{"compound": "Ba₂TiSnO₆", "space_group": "P4/mmm, No. 123", "method": "PBEsol+U", "calculated E_g [eV]": 2.48}
{"compound": "GdScS₃", "space_group": "Pnma, No. 62", "system": "based on the r2SCAN crystal structure", "expt.": "band gap 2.1 eV (optical band gap)", "method": "r²SCANh", "calculated E_g [eV]": 2.79}
{"compound": "NaAl(CO₃)(OH)₂", "space_group": "Imma, No. 74", "method": "DFT-r2SCAN", "calculated E_g [eV]": 5.81}
{"compound": "Al₄GeC₄", "space_group": "Pnnm, No. 58", "method": "DFT-HSE06", "calculated E_g [eV]": 1.74}
{"compound": "L21 Co₂ZnGe", "method": "DFT-r2SCAN", "calculated E_g [eV]": 0.00}
{"compound": "rhombohedral CrCl3", "space_group": "R-3", "expt.": "optical gap 1.76 eV (single crystal, low-temperature absorbance)", "method": "DFT-HSE06", "calculated E_g [eV]": 3.88}
{"compound": "Ca₄Ti₄O₁₁", "space_group": "Pm, No. 6", "method": "DFT-HSE06", "calculated E_g [eV]": 0.91}
{"compound": "MgSn₂ZnTe₄", "space_group": "Pmm2, No. 25", "method": "DFT-HSE06", "calculated E_g [eV]": 0.64}